Simulation summary

formula	space group	system	functional	result	measured
rubidium tin sulfide RbSnS4	P21/c, no. 14	-	r2SCAN + SOC	SOC-induced valence-band spin splitting 0.00 meV; k-linear spin-splitting coefficient of the valence band 0.00 eV Å; conduction-band spin splitting 0.00 meV; conduction-band spin-splitting coefficient α 0.00 eV Å	-
intermetallic CaMg2Cu4	I4/mmm, no. 139	-	r2SCAN	3d orbital population per Cu atom (occupied states) 9.9; E_F-referenced center of mass of the occupied Cu 3d partial DOS -2.98 eV	-
WRu3CoSi5	P4mm	+2.4% biaxial strain in the (001) plane	LDA	density of electronic states g(E) within roughly 0.2 eV on either side of the Fermi level 0.487 states/eV per atom	-
Zn2SiO4 (zinc orthosilicate)	I-42m, no. 121	-	r2SCAN	average volume per atom 12.3 Å³/atom	Zn2SiO4 (R-3): volume 12.52 Å³/atom (diffraction)
Ba3NiTa2O9 (barium nickel tantalate)	P-3m1, no. 164	T = 300 K	r2SCAN+U	lattice thermal conductivity along the a axis 6.4 W/(m·K); lattice thermal conductivity along the b axis 6.4 W/(m·K); κ_L,c 5.3 W/(m·K)	-
CH8BLiN2O	C2/c, no. 15	-	r2SCAN+rVV10	E_above_hull 270 meV/atom; cohesive energy (E_coh) 3.84 eV atom⁻¹; density 1.14 g/cm³	-
nickel palladium oxide Ni2PdO4	Cmmm, no. 65	-	r2SCAN+U	largest phonon frequency in the Brillouin zone 642 cm^-1; highest Γ-point LO phonon wavenumber 640 cm^-1; mean phonon frequency 364 cm^-1; Debye temperature θ_D from the average phonon frequency 699 K; maximum phonon gap width Δω_max 0 cm^-1; vibrational zero-point energy 67.8 meV/atom	-
BaTiSe3	Cc	-	r2SCAN+rVV10	effective mass of electrons 0.72 m₀	-
GaAl2Te3	C2/m	-	r2SCAN+rVV10	average net Bader charge per Ga atom 0.02 e; average net Bader charge per Te atom -1.07 e	-
barium silver fluoride Ba2Ag2F7	C2/m, no. 12	-	r2SCAN	effective mass of electrons 30.00 m₀	-
MnIrSi	Pnma	(201) surface	r2SCAN	work function φ 4.53 eV	-
C9H18Cu2N7	P-1	-	r2SCAN+rVV10 shifted to the HSE06 gap	direct optical absorption onset E_onset at 1 μm⁻¹ 3.62 eV; theoretical absorption onset energy minus bandgap 0.06 eV; direct optical absorption onset E_onset at 10 μm⁻¹ 5.73 eV; 589 nm absorption coefficient due to k-conserving transitions 0.00 per μm; ideal PCE at 0.5 μm absorber thickness (direct transitions only) 0.6 %	-